Simulation summary

| Compound | Space group | Case | Theory | Remark | Result | lab value |
|---|---|---|---|---|---|---|
| Cd5(BO3)3F | Cm | - | DFT (r2SCAN) | signs depend on the cell's orientation | piezoelectric matrix element e31 (stress-charge form) 0.56 C/m²; piezoelectric matrix element e32 (stress-charge form) 1.04 C/m²; piezoelectric matrix element e33 (stress-charge form) 0.07 C/m²; piezoelectric matrix element e35 (stress-charge form) -0.13 C/m² | - |
| Na2MgAlF7 | Imma | - | DFT (r2SCAN) | - | conduction-band density-of-states effective mass 0.58 m0; 300 K effective density of conduction-band states N_C 1.1e+19 per cm³; CB1–CB2 separation 3.57 eV; hole effective mass m_p* 8.8 m0; DOS effective mass m*_DOS (holes) 12 m0; N_v at 300 K 1.1e+21 per cm³ | - |
| La3Pd2Ag4 | C2/m | - | DFT (r2SCAN) | - | interband imaginary permittivity ε″ at 3 eV 9.9; interband imaginary permittivity ε″ at 5 eV 6.3 | - |
| SrBiCuOSe2 | P2_1/m | - | DFT (r2SCAN) | - | highest polar LO phonon frequency 580 1/cm | - |
| ordered Ag3Ta0.5Nb0.5S4 | P-4m2 | - | r2SCAN+rVV10 | - | conduction-band density-of-states effective mass 1.8 m0; 300 K effective density of conduction-band states N_C 5.9e+19 per cm³; CB1–CB2 separation 0.08 eV; hole effective mass m_p* 0.84 m0; DOS effective mass m*_DOS (holes) 2.1 m0; N_v at 300 K 7.9e+19 per cm³ | - |
| CdHg2S2Se | Cmc2_1 | - | Stillinger-Weber (force field) | - | modulus of rigidity (Hill average) 26.76 GPa; modulus of elasticity (Hill average) 70.11 GPa; Poisson's ratio (Voigt–Reuss–Hill average) 0.310; speed of sound (longitudinal, polycrystalline) 3.726 km/s; transverse sound velocity v_t of the polycrystalline aggregate 1.955 km/s; elastic Debye temperature θ_D 219.9 K | - |
| CoPt3 | C2/m | - | DFT (r2SCAN) | - | calculated band gap with SOC 0.00 eV | - |
| Ag2NaInI4 | P2/m | on the lattice of K2NaInI4 | DFT-PBEsol | - | lowest optical phonon frequency at Γ (imaginary shown as negative) -53.31 1/cm; ⟨ε_∞⟩ 5.440; direction-averaged n(0) 2.332 | - |
| Ta2Ir2InSb | I-42d | - | DFT (r2SCAN) | signs depend on the cell's orientation | piezoelectric matrix element e14 (stress-charge form) 0.78 C/m²; piezoelectric matrix element e36 (stress-charge form) 0.81 C/m² | - |
| GeSi5 | I-4m2 | under an applied pressure of 1 GPa | DFT (r2SCAN) | - | relative volume change -1.041 % | - |
| Ac2MoSbO8 | P-1 | - | r2SCAN+U | - | NN Mo–O separation 1.88 Å; NN Sb–O separation 1.94 Å; NN Ac–O separation 2.42 Å | - |
| Sr2ScAsO6 | Fm-3m | - | DFT (r2SCAN) | - | energy separation between the two highest valence bands 0.00 eV | - |
| C7H4Br2O | P2_1/m | biaxial ε_∥ = +3%, (010) plane | rVV10 | - | cell volume per atom 13.2 Å³/atom | unstrained C7H4Br2O (P21/m): volume = 12.96 Å³/atom (123 K, diffraction) |
| LaIrAs | I4_1md | biaxial ε_∥ = -1%, (100) plane | DFT (r2SCAN) | - | lowest optical phonon frequency at Γ (imaginary shown as negative) 58.09 1/cm | - |
| AgAu4Sn | C2/m | - | DFT (r2SCAN) | - | average Bader charge of Ag 0.22 e; average Bader charge of Au -0.26 e; average Bader charge of Sn 0.82 e | - |
| SnSiF6 | C2/c | - | DFT (r2SCAN) | - | n(Sn 5s) per atom summed over filled states 1.9; Sn 5s-band center vs. VBM (occupied states) -2.30 eV; n(Sn 5p) per atom summed over filled states 0.7; Sn 5p-band center vs. VBM (occupied states) -4.03 eV; n(Si 3p) per atom summed over filled states 0.7; Si 3p-band center vs. VBM (occupied states) -5.75 eV | - |